First-principles data

orthorhombic Y₆Ir₅Au (Immm, no. 71) was studied in DFT (r2SCAN), where its compression modulus equals 131 GPa.

Within DFT (r2SCAN), trigonal AlSiCN (P3m1, no. 156) is found to have a compression modulus of 217 GPa.

Sc8P3Te4Se (R-3m) was studied in DFT (r2SCAN), where its compression modulus equals 81 GPa.

Within DFT (r2SCAN), FeRh7 (Fm-3m) is found to have a compression modulus of 265 GPa.

Within MACE-MPA-0 (machine-learned potential), tetragonal Co₄Pt₃ (I4/mmm, no. 139) (remark: doubtful: the cell is unstable against strain in DFT) is found to have a compression modulus of 240 GPa.

Within DFT (PBEsol), tetragonal YLuInO₂ (I4mm, no. 107) is found to have a compression modulus of 60 GPa.

monoclinic MgZn₅S₄Te₂ (Cm, no. 8) was studied in PET-MAD-S 1.6 (machine-learned potential), where its compression modulus equals 61 GPa.

LaPtGa4 (Cmcm) was studied in DFT (r2SCAN), where its compression modulus equals 90 GPa.

Within MACE-MPA-0+D3(BJ) (machine-learned potential), monoclinic Cu₂In₂S₃Te (C2, no. 5) is found to have a compression modulus of 63 GPa.

Within DFT (PBEsol), Nb4Pt (I4/m) is found to have a compression modulus of 209 GPa.

Within r²SCAN+rVV10, CuGaZrTe3 (P21/m) is found to have a compression modulus of 36 GPa.

Within r²SCAN+rVV10, CdZnSe2 (P3m1) is found to have a compression modulus of 59 GPa.

Within DFT (r2SCAN), K2NaAlO3 (Cmme) is found to have a compression modulus of 67 GPa.

cubic Ti₆AuPd (Pm-3, no. 200) was studied in DFT (PBEsol), where its compression modulus equals 151 GPa.

Ti2AlC MAX phase (P63/mmc) was studied in LAK, where its compression modulus equals 148 GPa. Measurements on it find a bulk modulus of 139.6 GPa (300 K, resonant ultrasound spectroscopy).

SiNF (Pmn21) was studied in r²SCAN+rVV10, where its compression modulus equals 82 GPa.